Simulation summary

Q: What does r²SCAN+rVV10 give for β-indium monoselenide (InSe)?
A: The C_V at 50 K is 21.0 J/(mol K), the C_V at 100 K is 36.4 J/(mol K), the C_V at 200 K is 45.6 J/(mol K), the C_V at 298 K is 47.8 J/(mol K), the C_V at 600 K is 49.4 J/(mol K) and the C_V at 1000 K is 49.8 J/(mol K).
Experimentally, it has a heat capacity of 49.42 J/(mol K) (298.15 K, adiabatic calorimetry).

Q: What does r2SCAN give for kosnarite (potassium zirconium phosphate) (KZr2(PO4)3)?
A: The C_V at 50 K is 61 J/(mol K), the C_V at 100 K is 139 J/(mol K), the C_V at 200 K is 239 J/(mol K), the C_V at 298 K is 301 J/(mol K), the C_V at 600 K is 389 J/(mol K) and the C_V at 1000 K is 425 J/(mol K).

Q: What does r2SCAN give for CsK(ClO4)2 (R-3m)?
A: The C_V at 50 K is 92 J/(mol K), the C_V at 100 K is 132 J/(mol K), the C_V at 200 K is 172 J/(mol K), the C_V at 298 K is 204 J/(mol K), the C_V at 600 K is 260 J/(mol K) and the C_V at 1000 K is 283 J/(mol K).

Q: What does r²SCAN+rVV10 give for C2H2N8O3Pb (C2/c)?
A: The C_V at 50 K is 51 J/(mol K), the C_V at 100 K is 98 J/(mol K), the C_V at 200 K is 157 J/(mol K), the C_V at 298 K is 205 J/(mol K), the C_V at 600 K is 298 J/(mol K) and the C_V at 1000 K is 347 J/(mol K).